PBEsol gives CsCl-type YZn a linear CTE α_avg (300 K) of 12.11 ppm/°C, a Grüneisen γ(300 K) of 1.257, a heat capacity at constant pressure (300 K) of 50.62 J/(mol K) and an entropy S at T = 298.15 K of 83.98 J/(mol K). PET-OMAD-S (machine-learned potential) gives scheelite-type CaMoO4 a linear CTE α_avg (300 K) of 14.44 ppm/°C, a Grüneisen γ(300 K) of 1.413, a heat capacity at constant pressure (300 K) of 116.28 J/(mol K) and an entropy S at T = 298.15 K of 124.92 J/(mol K). In the lab, it shows a linear thermal expansion coefficient of 15.9 10⁻⁶/K (scheelite, polycrystal, 298 to 1123 K, dilatometry), a Grüneisen parameter of 0.884 (293 K, Hill average from single-crystal elastic constants), a heat capacity of 114.2 J/(mol K) (296.43 K) and a standard entropy of 123 J/(mol K) (tetragonal). PET-OMAD-S (machine-learned potential) gives Cd2GeP4Si in I-4 a linear CTE α_avg (300 K) of 4.399 ppm/°C, a Grüneisen γ(300 K) of 0.595, a heat capacity at constant pressure (300 K) of 175.36 J/(mol K) and an entropy S at T = 298.15 K of 231.84 J/(mol K). r2SCAN predicts that GeMgN2 in R-3m has a linear CTE α_avg (300 K) of 8.323 ppm/°C, a Grüneisen γ(300 K) of 1.668, a heat capacity at constant pressure (300 K) of 72.56 J/(mol K) and an entropy S at T = 298.15 K of 56.40 J/(mol K). PBEsol gives CuSe2Tl in I-42d a linear CTE α_avg (300 K) of 7.073 ppm/°C, a Grüneisen γ(300 K) of 0.764, a heat capacity at constant pressure (300 K) of 96.72 J/(mol K) and an entropy S at T = 298.15 K of 171.48 J/(mol K). Experiment gives it a standard entropy of 180 J/(mol K) (at 298 K, by electromotive force measurements). PBEsol gives Ba2GeO6Zr in Fm-3m a linear CTE α_avg (300 K) of 8.425 ppm/°C, a Grüneisen γ(300 K) of 1.690, a heat capacity at constant pressure (300 K) of 205.7 J/(mol K) and an entropy S at T = 298.15 K of 215.5 J/(mol K). LDA predicts that rock-salt SeSr has a linear CTE α_avg (300 K) of 13.33 ppm/°C, a Grüneisen γ(300 K) of 1.437, a heat capacity at constant pressure (300 K) of 49.22 J/(mol K) and an entropy S at T = 298.15 K of 79.36 J/(mol K). PBEsol gives B2 RhSc in Pm-3m (remark: doubtful: differences from other cells or methods may come from unequal k-meshes, smearings or other settings) a linear CTE α_avg (300 K) of 8.546 ppm/°C, a Grüneisen γ(300 K) of 1.665, a heat capacity at constant pressure (300 K) of 47.24 J/(mol K) and an entropy S at T = 298.15 K of 62.38 J/(mol K). PBEsol predicts that cubic GaP has a linear CTE α_avg (300 K) of 4.890 ppm/°C, a Grüneisen γ(300 K) of 0.693, a heat capacity at constant pressure (300 K) of 43.74 J/(mol K) and an entropy S at T = 298.15 K of 52.56 J/(mol K). Experiment gives it a linear thermal expansion coefficient of 4.89 10⁻⁶/K (300 K, handbook value), a Grüneisen parameter of 0.76 (high-temperature value, thermal expansion), a heat capacity of 44.2 J/(mol K) (300 K) and a standard entropy of 12.5 cal/(mol K) (298 K). PBEsol gives CsCl-type LuPd in Pm-3m a linear CTE α_avg (300 K) of 12.62 ppm/°C, a Grüneisen γ(300 K) of 2.012, a heat capacity at constant pressure (300 K) of 50.94 J/(mol K) and an entropy S at T = 298.15 K of 94.76 J/(mol K). PBEsol gives 2H-AlP a linear CTE α_avg (300 K) of 2.280 ppm/°C, a Grüneisen γ(300 K) of 0.354, a heat capacity at constant pressure (300 K) of 41.32 J/(mol K) and an entropy S at T = 298.15 K of 43.08 J/(mol K). Measurements on AlP (F-43m) find a heat capacity of 42.2 J/(mol K) (300 K). Measurements on AlP (zinc blende, F-43m) find a linear thermal expansion coefficient of 4.5 10⁻⁶/K and a standard entropy of 47 J/(mol K) (298 K). r2SCAN predicts that CsCl-type CsI in Pm-3m (at 1 GPa) has a linear CTE α_avg (300 K) of 32.63 ppm/°C, a Grüneisen γ(300 K) of 1.876, a heat capacity at constant pressure (300 K) of 52.28 J/(mol K) and an entropy S at T = 298.15 K of 116.74 J/(mol K). As measured, CsI (CsCl type, Pm-3m) at ambient pressure has a Grüneisen parameter of 1.94 (286 K, from expansion, bulk modulus and heat capacity, ultrasonic pulse). As measured, CsI (Pm-3m) at ambient pressure has a heat capacity of 52.8 J/(mol K) (298 K) and a standard entropy of 123 J/(mol K) (298 K). As measured, CsI (cubic, Pm-3m) at ambient pressure has a linear thermal expansion coefficient of 50 10⁻⁶/K (single crystal). PET-OMAD-S (machine-learned potential) gives galena (PbS) a linear CTE α_avg (300 K) of 22.42 ppm/°C, a Grüneisen γ(300 K) of 2.290, a heat capacity at constant pressure (300 K) of 50.68 J/(mol K) and an entropy S at T = 298.15 K of 92.40 J/(mol K). In the lab, it shows a linear thermal expansion coefficient of 20.3 10⁻⁶/K (cubic), a Grüneisen parameter of 1.9 (polycrystal, 340 K, approximate value), a heat capacity of 49.5 J/(mol K) (298.15 K, evaluated compilation) and a standard entropy of 91.3 J/(mol K) (cubic, 298 K). r2SCAN predicts that C3CdMg2N6 in C2/m has a linear CTE α_avg (300 K) of 10.41 ppm/°C, a Grüneisen γ(300 K) of 1.253, a heat capacity at constant pressure (300 K) of 200.2 J/(mol K) and an entropy S at T = 298.15 K of 193.4 J/(mol K). r2SCAN predicts that LuO8ScTa2 in P2 has a linear CTE α_avg (300 K) of 3.115 ppm/°C, a Grüneisen γ(300 K) of 0.588, a heat capacity at constant pressure (300 K) of 226.3 J/(mol K) and an entropy S at T = 298.15 K of 229.3 J/(mol K). PBEsol gives AlB2-type B2Sc a linear CTE α_avg (300 K) of 5.646 ppm/°C, a Grüneisen γ(300 K) of 1.240, a heat capacity at constant pressure (300 K) of 48.81 J/(mol K) and an entropy S at T = 298.15 K of 33.12 J/(mol K). Experimentally, it has a linear thermal expansion coefficient of 7.1 10⁻⁶/K (293 to 873 K, average over directions). r2SCAN gives cubic F2Sr in Fm-3m (starting from the CaF2 prototype) a linear CTE α_avg (300 K) of 16.43 ppm/°C, a Grüneisen γ(300 K) of 1.614, a heat capacity at constant pressure (300 K) of 69.27 J/(mol K) and an entropy S at T = 298.15 K of 80.37 J/(mol K). Experiment gives it a linear thermal expansion coefficient of 18 10⁻⁶/K (fluorite, 300 K), a Grüneisen parameter of 1.62 (298 K, from thermal expansion, thermal and elastic data), a heat capacity of 69.9 J/(mol K) (295 K) and a standard entropy of 82.1 J/(mol K) (298 K). PBEsol predicts that hexagonal close-packed Li has a linear CTE α_avg (300 K) of 35.39 ppm/°C, a Grüneisen γ(300 K) of 0.767, a heat capacity at constant pressure (300 K) of 23.45 J/(mol K) and an entropy S at T = 298.15 K of 26.85 J/(mol K). When Li (Im-3m) is measured, the linear thermal expansion coefficient is 46 10⁻⁶/K (298 K, CRC Handbook value) and the Grüneisen parameter is 0.878 (295 K, measured P-V-T equation of state). When Li (bcc (A2), Im-3m) is measured, the heat capacity is 23.64 J/(mol K) (298 K). When Li (bcc, Im-3m) is measured, the standard entropy is 28 J/(mol K) (298 K). PET-OMAD-S (machine-learned potential) predicts that Na in P63/mmc has a linear CTE α_avg (300 K) of 50.09 ppm/°C, a Grüneisen γ(300 K) of 1.081, a heat capacity at constant pressure (300 K) of 25.72 J/(mol K) and an entropy S at T = 298.15 K of 47.44 J/(mol K). Experimentally, Na (Im-3m) has a linear thermal expansion coefficient of 71 10⁻⁶/K (253 to 373 K) and a standard entropy of 12.2 cal/(mol K) (298 K, heat capacity integration). Experimentally, Na (bcc, Im-3m) has a Grüneisen parameter of 1.2 and a heat capacity of 28.24 J/(mol K) (298 K). PBEsol gives rock-salt BaO a linear CTE α_avg (300 K) of 15.17 ppm/°C, a Grüneisen γ(300 K) of 1.883, a heat capacity at constant pressure (300 K) of 48.28 J/(mol K) and an entropy S at T = 298.15 K of 73.24 J/(mol K). In experiments on it, the linear thermal expansion coefficient is 12.8 10⁻⁶/K, the Grüneisen parameter is 1.56, the heat capacity is 47.45 J/(mol K) (298 K) and the standard entropy is 72.1 J/(mol K) (cubic, 298 K). PBEsol gives parascandolaite (F3KMg) a linear CTE α_avg (300 K) of 18.47 ppm/°C, a Grüneisen γ(300 K) of 1.429, a heat capacity at constant pressure (300 K) of 110.60 J/(mol K) and an entropy S at T = 298.15 K of 123.90 J/(mol K). Experiment gives it a Grüneisen parameter of 1.6. PET-OMAD-S (machine-learned potential) predicts that rock-salt BrCs has a linear CTE α_avg (300 K) of 38.90 ppm/°C, a Grüneisen γ(300 K) of 1.581, a heat capacity at constant pressure (300 K) of 52.28 J/(mol K) and an entropy S at T = 298.15 K of 117.78 J/(mol K). In experiments on BrCs (CsCl structure, Pm-3m), the Grüneisen parameter is 1.9 (low-temperature limit (T to 0 K)) and the heat capacity is 51.8 J/(mol K) (300 K). In experiments on BrCs (Pm-3m), the linear thermal expansion coefficient is 46 10⁻⁶/K and the standard entropy is 113.05 J/(mol K) (298 K). PET-OMAD-S (machine-learned potential) predicts that MnNb in Pm-3m has a linear CTE α_avg (300 K) of 8.051 ppm/°C, a Grüneisen γ(300 K) of 1.889, a heat capacity at constant pressure (300 K) of 46.68 J/(mol K) and an entropy S at T = 298.15 K of 55.98 J/(mol K). PBEsol gives scheelite-type BaO4W a linear CTE α_avg (300 K) of 12.04 ppm/°C, a Grüneisen γ(300 K) of 1.147, a heat capacity at constant pressure (300 K) of 118.20 J/(mol K) and an entropy S at T = 298.15 K of 156.06 J/(mol K). In the lab, it shows a linear thermal expansion coefficient of 4.8 10⁻⁶/K (single crystal, in the basal plane, 298.15 to 573.15 K), a heat capacity of 133.8 J/(mol K) (298 K) and a standard entropy of 152 J/(mol K) (tetragonal).